Formula, Space group, System, Theory, Remark, Result, measured
orthorhombic Sr2RhIr, Amm2, -, r2SCAN, -, energy above the ground-state hull 28 meV per atom; cohesive energy 4.31 eV atom⁻¹; total DOS at the Fermi energy 0.48 per eV per atom; bare linear specific-heat coefficient γb 4.52 mJ/(mol K²); density 7.05 g/cm3; DFT+SOC formation energy -0.264 eV atom⁻¹, -
monoclinic MgNi6Al3, P2_1/m, -, r2SCAN, -, energy above the ground-state hull 39 meV per atom; cohesive energy 4.48 eV atom⁻¹; total DOS at the Fermi energy 0.52 per eV per atom; bare linear specific-heat coefficient γb 12.2 mJ/(mol K²); density 6.45 g/cm3, -
cubic platinum disulfide (PtS2), Fd-3m, -, PET-OMAD-S (machine-learned potential), -, lowest optical phonon frequency at Γ (imaginary shown as negative) 87.13 cm⁻¹; mean linear expansion coefficient α at 300 K 3.211 ppm/K; macroscopic Grüneisen parameter at 300 K 0.237; CP(T = 300 K) 65.85 J/(mol K); third-law entropy at 298.15 K 77.88 J/(mol K), "PtS2 (Cd(OH)2 type, P-3m1): linear thermal expansion coefficient 2.3 10⁻⁶/K (powder, along a, 293 to 835 K, high-temperature X-ray diffraction); PtS2 (P-3m1): heat capacity 65.9 J/(mol K) (298.15 K), standard entropy 74.7 J/(mol K) (298.15 K, evaluated compilation)"
a-Si23.7Ti4.5B3.8Al2.4O65.6, -, -, r2SCAN+rVV10, a learned potential made the glass, vibrational entropy at 300 K 1.76 k_B per atom; energy of zero-point motion 103 meV per atom, -
orthorhombic ordered HfSe1.5S0.5, Pmn2_1, -, r2SCAN+rVV10, -, vibrational entropy S_vib at T = 50 K 14.1 J/(mol K); vibrational entropy S_vib at T = 100 K 39.3 J/(mol K); vibrational entropy S_vib at T = 200 K 79.8 J/(mol K); vibrational entropy S_vib at T = 298 K 107.4 J/(mol K); vibrational entropy S_vib at T = 600 K 158.1 J/(mol K); vibrational entropy S_vib at T = 1000 K 195.9 J/(mol K), -
Y6IrO12, R-3, -, r2SCAN, -, Cv(50 K) 51 J/(mol K); Cv(100 K) 152 J/(mol K); Cv(200 K) 300 J/(mol K); Cv(298 K) 374 J/(mol K); Cv(600 K) 445 J/(mol K); Cv(1000 K) 464 J/(mol K), -
rhombohedral indium monosulfide (InS), R3m, -, r2SCAN+rVV10, -, Cv(50 K) 16.2 J/(mol K); Cv(100 K) 29.2 J/(mol K); Cv(200 K) 42.0 J/(mol K); Cv(298 K) 46.0 J/(mol K); Cv(600 K) 48.8 J/(mol K); Cv(1000 K) 49.6 J/(mol K), InS (Pnnm): heat capacity 11.502 cal/(mol K) (298 K)
tetragonal ScCo2Ni4, I4/mmm, -, r2SCAN, -, energy above the ground-state hull 76 meV per atom; cohesive energy 4.75 eV atom⁻¹; total DOS at the Fermi energy 1.11 per eV per atom; bare linear specific-heat coefficient γb 18.41 mJ/(mol K²); density 7.82 g/cm3, -
Sc6Ru5Sb, Immm, -, r2SCAN, -, energy above the ground-state hull 0.0 meV per atom; cohesive energy 5.50 eV atom⁻¹; total DOS at the Fermi energy 0.33 per eV per atom; bare linear specific-heat coefficient γb 9.2 mJ/(mol K²); density 7.22 g/cm3; DFT+SOC formation energy -0.652 eV atom⁻¹, -
tetragonal Rh2CuSn, I4/mmm, -, PBEsol+DMFT, -, Sommerfeld coefficient γ 4.656 mJ/(mol K²), -
monoclinic Ti3Te4, C2/m, at a pressure of 4.5 GPa, PBEsol+DMFT, -, Sommerfeld coefficient γ 20.853 mJ/(mol K²), -
orthorhombic La4BiAs3, Pmmm, -, r2SCAN+rVV10, -, energy above the ground-state hull 37 meV per atom; cohesive energy 5.25 eV atom⁻¹; total DOS at the Fermi energy 0.04 per eV per atom; bare linear specific-heat coefficient γb 0.88 mJ/(mol K²); density 6.59 g/cm3; DFT+SOC formation energy -1.668 eV atom⁻¹, -
L12 Ni3Ge, -, -, "a learned potential, harmonic, at constant volume, without any electrons' part, on a structure that the potential relaxed and DFT didn't", -, harmonic heat capacity at 298 K by a learned potential 92.0 J/(mol K), -
tetragonal BaAu4As3, P4/mmm, -, r2SCAN, -, energy above the ground-state hull 152 meV per atom; cohesive energy 3.33 eV atom⁻¹; total DOS at the Fermi energy 0.27 per eV per atom; bare linear specific-heat coefficient γb 5.12 mJ/(mol K²); density 10.77 g/cm3; DFT+SOC formation energy -0.275 eV atom⁻¹, -
cubic Ca12AgZn6, Im-3, -, r2SCAN, -, energy above the ground-state hull 51 meV per atom; cohesive energy 2.08 eV atom⁻¹; total DOS at the Fermi energy 0.76 per eV per atom; bare linear specific-heat coefficient γb 34.2 mJ/(mol K²); density 2.83 g/cm3, -
orthorhombic Sc4C2Sb, Cmcm, -, r2SCAN, -, energy above the ground-state hull 31 meV per atom; cohesive energy 5.63 eV atom⁻¹; total DOS at the Fermi energy 0.32 per eV per atom; bare linear specific-heat coefficient γb 5.25 mJ/(mol K²); density 4.48 g/cm3; DFT+SOC formation energy -0.786 eV atom⁻¹, -